First-principles data

[r2SCAN] Co1 Hf2 Zr1 [#123]: energy above hull = 54 meV/atom, cohesive energy = 5.95 eV/atom, states at Fermi level = 0.83 per eV per atom, unenhanced Sommerfeld coefficient = 7.88 mJ/(mol K²), density = 10.96 g/cm³, formation energy with spin-orbit coupling = -0.170 eV/atom
[r2SCAN] K2 O7 Pu1 Ta2 [#139]: energy above hull = 32 meV/atom, cohesive energy = 6.32 eV/atom, states at Fermi level = 0.30 per eV per atom, unenhanced Sommerfeld coefficient = 8.4 mJ/(mol K²), density = 7.67 g/cm³, formation energy with spin-orbit coupling = -2.879 eV/atom
[r²SCAN, quasi-harmonic to first order, at constant pressure, with the electrons' part, if any] Mg1 Ni3 Si2 [#194]: heat capacity at constant pressure at 300 K by r2SCAN = 137.4 J/(mol K)
[r2SCAN] Ag6MgF8 [R-3]: vibrational entropy (50 K) = 86 J/(mol K), vibrational entropy (100 K) = 210 J/(mol K), vibrational entropy (200 K) = 400 J/(mol K), vibrational entropy (298 K) = 532 J/(mol K), vibrational entropy (600 K) = 783 J/(mol K), vibrational entropy (1000 K) = 970 J/(mol K)
[r²SCAN+rVV10] Bi10 Ca11 [#139]: energy above hull = 0.0 meV/atom, cohesive energy = 3.35 eV/atom, states at Fermi level = 0.26 per eV per atom, unenhanced Sommerfeld coefficient = 12.8 mJ/(mol K²), density = 6.37 g/cm³, formation energy with spin-orbit coupling = -0.963 eV/atom
[r2SCAN] Ca1 Mn1 P2 [#129]: energy above hull = 105 meV/atom, cohesive energy = 3.89 eV/atom, states at Fermi level = 0.12 per eV per atom, unenhanced Sommerfeld coefficient = 1.16 mJ/(mol K²), density = 3.46 g/cm³
[r²SCAN+rVV10] Ba2 Bi2 O2 Se3 [#12]: vibrational entropy (50 K) = 60.3 J/(mol K), vibrational entropy (100 K) = 149.4 J/(mol K), vibrational entropy (200 K) = 272.7 J/(mol K), vibrational entropy (298 K) = 353.7 J/(mol K), vibrational entropy (600 K) = 504.9 J/(mol K), vibrational entropy (1000 K) = 618.3 J/(mol K)
[r²SCAN, harmonic] In4 S4 Sn1 [#205]: ratio of the lowest phonon gap's upper edge to its lower (1 if there is no gap) by r2SCAN = 1.13, zero-point energy by r2SCAN = 31.8 meV per atom, vibrational entropy at 298 K by r2SCAN = 321.3 J/(mol K)
[r2SCAN] post-perovskite calcium iridate (CaIrO3): volume at 300 K = 11.42 Å³/atom, density at 300 K = 8.15 g/cm³, static bulk modulus = 177 GPa, bulk modulus at 0 K = 172 GPa, bulk modulus at 300 K = 169 GPa, heat capacity at constant pressure at 300 K = 99.0 J/(mol K) [measured: volume = 11.34 Å³/atom (diffraction), bulk modulus = 180.2 GPa (powder, in situ x-ray diffraction under pressure)]
[r²SCAN, harmonic] C2 Hf2 Ti1 [#12]: vibrational entropy at 298 K by r2SCAN = 106.5 J/(mol K), highest phonon at Γ without the LO shift by r2SCAN = 649 cm⁻¹, most imaginary phonon (negative, or 0 if there is none) by r2SCAN = 0 cm⁻¹, lowest optical phonon at Γ (negative if imaginary) by r2SCAN = 130 cm⁻¹, mean phonon frequency by r2SCAN = 335 cm⁻¹, zero-point energy by r2SCAN = 62.4 meV per atom
[PBEsol+DMFT at 600 K with a fixed double counting] Co2 Mg3 Zn1 [#227], double counting: fixed, bands: pbesol, kelvin: 600: magnetic ions' share of the states at the poorer edge of the gap by DMFT, taken as 0 if there is no gap or a wide band sets it = 0.00 %, electronic heat capacity coefficient by DMFT = 18.6 mJ/(mol K²)
[r2SCAN] In2 Ir1 Sr1 [#63]: isochoric heat capacity (50 K) = 50.0 J/(mol K), isochoric heat capacity (100 K) = 81.2 J/(mol K), isochoric heat capacity (200 K) = 94.4 J/(mol K), isochoric heat capacity (298 K) = 97.2 J/(mol K), isochoric heat capacity (600 K) = 99.2 J/(mol K), isochoric heat capacity (1000 K) = 99.6 J/(mol K)
[r2SCAN] Hf1 P2 Yb1 [#166]: energy above hull = 0.0 meV/atom, cohesive energy = 5.39 eV/atom, states at Fermi level = 0.39 per eV per atom, unenhanced Sommerfeld coefficient = 3.68 mJ/(mol K²), density = 8.67 g/cm³, formation energy with spin-orbit coupling = -1.610 eV/atom
[r²SCAN+rVV10] Ag1 Ga4 Se7 [#31]: energy above hull = 101 meV/atom, cohesive energy = 3.36 eV/atom, states at Fermi level = 0.06 per eV per atom, unenhanced Sommerfeld coefficient = 1.8 mJ/(mol K²), density = 4.88 g/cm³
[r2SCAN] CH₃NH₃PoI₃ [#6]: energy above hull = 58 meV/atom, cohesive energy = 2.99 eV/atom, states at Fermi level = 0.10 per eV per atom, unenhanced Sommerfeld coefficient = 2.9 mJ/(mol K²), density = 4.01 g/cm³, formation energy with spin-orbit coupling = -0.304 eV/atom
[r²SCAN+rVV10] KCuMnTe3 [P21/m]: energy above hull = 35 meV/atom, cohesive energy = 3.23 eV/atom, states at Fermi level = 0.47 per eV per atom, unenhanced Sommerfeld coefficient = 6.60 mJ/(mol K²), density = 5.33 g/cm³, formation energy with spin-orbit coupling = -0.554 eV/atom
[PBEsol+DMFT] rocksalt niobium(IV) carbide (NbC) [#225]: electronic heat capacity coefficient γ = 1.846 mJ/(mol K²) [measured: Sommerfeld coefficient = 3 mJ/(mol K²) (from the normal state's heat capacity, on a pressed powder)]
[PET-OMAD-S (machine-learned potential)] rocksalt tin(II) selenide (SnSe) [#225]: mean linear thermal expansion coefficient at 300 K = 22.45 10⁻⁶/K, mean Grüneisen parameter at 300 K = 2.367, heat capacity at constant pressure at 300 K = 51.40 J/(mol K), entropy at 298.15 K = 96.44 J/(mol K) [measured: SnSe (Pnma): standard entropy = 86.2 J/(mol K) (298 K); SnSe (orthorhombic, Pnma): heat capacity = 12.7 cal/(mol K) (300 K)]
[r2SCAN] Au2 Ba8 Rh3 [#12]: energy above hull = 33 meV/atom, cohesive energy = 3.40 eV/atom, states at Fermi level = 0.54 per eV per atom, unenhanced Sommerfeld coefficient = 16.4 mJ/(mol K²), density = 5.66 g/cm³, formation energy with spin-orbit coupling = -0.357 eV/atom
[r2SCAN] Au6 Cu1 Zn5 [#65]: energy above hull = 5 meV/atom, cohesive energy = 2.85 eV/atom, states at Fermi level = 0.23 per eV per atom, unenhanced Sommerfeld coefficient = 6.6 mJ/(mol K²), density = 14.12 g/cm³, formation energy with spin-orbit coupling = -0.208 eV/atom
[a learned potential, harmonic, on a structure that the potential relaxed and DFT didn't] O12 V5 [#14]: ratio of the lowest phonon gap's upper edge to its lower (1 if there is no gap) by a learned potential = 1.01, zero-point energy by a learned potential = 75.3 meV per atom, vibrational entropy at 298 K by a learned potential = 332 J/(mol K)
[r2SCAN] Ag1 Cr4 Mn1 Se8 [#216]: isochoric heat capacity (50 K) = 99 J/(mol K), isochoric heat capacity (100 K) = 221 J/(mol K), isochoric heat capacity (200 K) = 307 J/(mol K), isochoric heat capacity (298 K) = 329 J/(mol K), isochoric heat capacity (600 K) = 344 J/(mol K), isochoric heat capacity (1000 K) = 347 J/(mol K)
[PBEsol+DMFT] Ag1 La2 Rh2 [#10]: electronic heat capacity coefficient γ = 6.965 mJ/(mol K²)
[r2SCAN] perovskite gadolinium scandium oxide (GdScO3): vibrational entropy (50 K) = 7.5 J/(mol K), vibrational entropy (100 K) = 26.0 J/(mol K), vibrational entropy (200 K) = 67.5 J/(mol K), vibrational entropy (298 K) = 103.5 J/(mol K), vibrational entropy (600 K) = 180.5 J/(mol K), vibrational entropy (1000 K) = 241.5 J/(mol K)